Calculated properties

## AgIn2Mg5 (Imm2)
r²SCAN results
energy above hull: 50 meV/atom
cohesive energy: 2.13 eV/atom
states at Fermi level: 0.30 per eV per atom
unenhanced Sommerfeld coefficient: 5.60 mJ/(mol K²)
density: 4.46 g/cm³

## Ni2PdSc3 (P4/mmm)
PBEsol+DMFT results
electronic heat capacity coefficient γ: 9.276 mJ/(mol K²)

## Mn6NiRh (P4/mmm)
r²SCAN results
energy above hull: 18 meV/atom
cohesive energy: 3.90 eV/atom
states at Fermi level: 0.48 per eV per atom
unenhanced Sommerfeld coefficient: 9.12 mJ/(mol K²)
density: 7.60 g/cm³

## Y3CuO5 (P21/m)
PET-MAD, harmonic, at constant volume, on a structure that the potential relaxed and DFT didn't results
harmonic heat capacity at 298 K by a learned potential: 181.8 J/(mol K)

## YScSi2O7 (C2)
PBEsol results
mean linear thermal expansion coefficient at 300 K: 1.900 10⁻⁶/K
mean Grüneisen parameter at 300 K: 0.354
heat capacity at constant pressure at 300 K: 187.4 J/(mol K)
entropy at 298.15 K: 175.2 J/(mol K)

## NbAs (I41md)
PBEsol+DMFT results
electronic heat capacity coefficient γ: 0.296 mJ/(mol K²)
observed: Sommerfeld coefficient 0.09 mJ/(mol K²) (below 7 K, by thermal relaxation calorimetry, on three single crystals together)

## Ce6O5N (C2/m)
r²SCAN results
energy above hull: 0.0 meV/atom
cohesive energy: 6.45 eV/atom
states at Fermi level: 0.48 per eV per atom
unenhanced Sommerfeld coefficient: 13.4 mJ/(mol K²)
density: 8.13 g/cm³

## Co2IrZr3 (P-3m1)
PBEsol+DMFT results
electronic heat capacity coefficient γ: 27.690 mJ/(mol K²)

## Co8O23Sr8 (Fmm2)
r2SCAN+U results
energy above hull: 57 meV/atom
states at Fermi level: 0.09 per eV per atom
unenhanced Sommerfeld coefficient: 8.2 mJ/(mol K²)
density: 5.61 g/cm³

## Ba4HfMn3O12 (R-3m)
r2SCAN+U results
vibrational entropy (50 K): 34 J/(mol K)
vibrational entropy (100 K): 118 J/(mol K)
vibrational entropy (200 K): 290 J/(mol K)
vibrational entropy (298 K): 432 J/(mol K)
vibrational entropy (600 K): 738 J/(mol K)
vibrational entropy (1000 K): 982 J/(mol K)

## PdPtTa6 (Pm-3)
PBEsol+DMFT results
electronic heat capacity coefficient γ: 16.520 mJ/(mol K²)

## dinickel nitride (Ni2N) (P4/mmm)
PBEsol, harmonic results
ratio of the lowest phonon gap's upper edge to its lower (1 if there is no gap) by PBEsol: 1.29
zero-point energy by PBEsol: 55.2 meV per atom
vibrational entropy at 298 K by PBEsol: 73.5 J/(mol K)

## Hg2SSe (I-42d)
r2SCAN+rVV10 results
energy above hull: 35 meV/atom
cohesive energy: 2.03 eV/atom
states at Fermi level: 0.005 per eV per atom
unenhanced Sommerfeld coefficient: 0.052 mJ/(mol K²)
density: 7.81 g/cm³
formation energy with spin-orbit coupling: -0.225 eV/atom

## CrV2W5 (Pbam)
r²SCAN results
energy above hull: 67 meV/atom
cohesive energy: 6.60 eV/atom
states at Fermi level: 0.37 per eV per atom
unenhanced Sommerfeld coefficient: 7.04 mJ/(mol K²)
density: 15.1 g/cm³
formation energy with spin-orbit coupling: -0.006 eV/atom

## Ga6HfZr (P4/mmm)
r²SCAN results
energy above hull: 47 meV/atom
cohesive energy: 4.06 eV/atom
states at Fermi level: 0.40 per eV per atom
unenhanced Sommerfeld coefficient: 7.52 mJ/(mol K²)
density: 8.41 g/cm³
formation energy with spin-orbit coupling: -0.419 eV/atom

## vanadyl molybdate (VMoO5) (Cm)
r2SCAN+U results
isochoric heat capacity (50 K): 15.4 J/(mol K)
isochoric heat capacity (100 K): 49.0 J/(mol K)
isochoric heat capacity (200 K): 99.4 J/(mol K)
isochoric heat capacity (298 K): 126.7 J/(mol K)
isochoric heat capacity (600 K): 158.2 J/(mol K)
isochoric heat capacity (1000 K): 168.0 J/(mol K)